[PBEsol] body-centered cubic Ba, at 3 GPa: volume per atom = 45.9 Å³/atom [expt.: Ba (Im-3m) at ambient pressure: volume 62.50 Å³/atom (5 K, diffraction)]